Calculated properties

Rb3NaCr2O8 (P-3m1) by DFT-r2SCAN → mean atomic volume 17.0 Å3/atom
NbV8W3 (P3m1) by DFT-r2SCAN → mean atomic volume 14.3 Å3/atom
1T-TiS2, +1% uniaxial strain along [11-20] by vdW-DF3-opt1 → mean atomic volume 18.5 Å3/atom; vs experimental value: unstrained TiS2 (P-3m1): volume = 19.14 Å³/atom (diffraction)
Ba6MgIn5 (Cmmm) by DFT-r2SCAN → mean atomic volume 39.5 Å3/atom
Ti2TaAl (P4/mmm) by DFT-r2SCAN → mean atomic volume 17.0 Å3/atom
ZrW6Mo (P4/mmm) by DFT-r2SCAN → mean atomic volume 16.4 Å3/atom
Fr4NpF10 (I4/m) by DFT-r2SCAN → mean atomic volume 24.8 Å3/atom
NbNiRuZn (I-4m2) by DFT-r2SCAN → mean atomic volume 13.8 Å3/atom
SrSF (Cmce) by DFT-r2SCAN → mean atomic volume 20.1 Å3/atom
SrZnAl3 (Cmcm) by DFT-r2SCAN → mean atomic volume 21.1 Å3/atom
Hf2Ir3Al (P63/mmc) by DFT-r2SCAN → mean atomic volume 16.3 Å3/atom
BeAg2TiS4 (I-42m) by SevenNet-l3i5 (machine-learned potential) → mean atomic volume 20.6 Å3/atom
C7H5P (Pc), at 1.5 GPa by HSE06+D3 → mean atomic volume 10.8 Å3/atom
Ca2RuO4 (Cmce), at 16 GPa by DFT-r2SCAN → mean atomic volume 11.5 Å3/atom; vs experimental value: Ca2RuO4 (Pbca) at ambient pressure: volume = 12.69 Å³/atom (diffraction)
Hf2ZrTiN2 (Amm2) by PET-OMat-S (machine-learned potential) → mean atomic volume 14.9 Å3/atom
CaPo (Fm-3m) by DFT-HSE06 → mean atomic volume 35.0 Å3/atom
MnCo2InN (P4/mmm), +1.6% uniaxial strain along [001] by DFT-PBEsol → mean atomic volume 11.3 Å3/atom
K3Cr4O12(PO4) (Cc) by DFT-r2SCAN → mean atomic volume 16.3 Å3/atom; vs experimental value: volume = 16.47 Å³/atom (diffraction)
Ag2HgSnSe3Te (Cm) by DFT-r2SCAN → mean atomic volume 29.5 Å3/atom
In2GaP2Sb (I-4m2) by PET-OMat-S (machine-learned potential) → mean atomic volume 27.5 Å3/atom
TaPd (P4/nmm) by EAM (force field) (remark: doubtful: it relaxed to a cell whose proportions differ from the given one's by over 8%) → mean atomic volume 17.1 Å3/atom
SrPtAsO6 (P312) by DFT-r2SCAN → mean atomic volume 13.4 Å3/atom
Ca2PtAu (Amm2) by DFT-r2SCAN → mean atomic volume 23.9 Å3/atom
CrPt6In (P4/mmm) by DFT-r2SCAN → mean atomic volume 15.5 Å3/atom
Zn7PtTa16O48 (C2/m) by r2SCANh → mean atomic volume 11.5 Å3/atom
Zr4AgGa (I422) by DFT-r2SCAN → mean atomic volume 20.8 Å3/atom
Cu7Ag (I4/mmm) by DFT-r2SCAN → mean atomic volume 12.2 Å3/atom
SmTh3Sn12 (P4/mmm) by DFT-r2SCAN → mean atomic volume 26.6 Å3/atom
MgAg6Ga4 (P-6m2) by DFT-r2SCAN → mean atomic volume 17.6 Å3/atom
In3P2Sb (Pmm2) by DFT-r2SCAN → mean atomic volume 28.6 Å3/atom
D03 Fe3Ga by DFT-r2SCAN (remark: doubtful) → mean atomic volume 12.3 Å3/atom; vs experimental value: Fe3Ga (Pm-3m): volume = 12.67 Å³/atom (diffraction)
La11Pd4Zn9 (Cmmm) by DFT-r2SCAN → mean atomic volume 25.0 Å3/atom